First-principles data

CdI2-type germanium diiodide was studied in vdW-DF-cx, where its calculated band-gap energy equals 1.88 eV. In experiments on it, the band gap is 2.59 eV (optical measurement).
Within r2SCAN+U+rVV10, InSnVBr6 [P312] is found to have an energy above the convex hull of 118 meV atom⁻¹, a density of 4.36 g cm⁻³ and an E_form (SOC) of -0.864 eV per atom.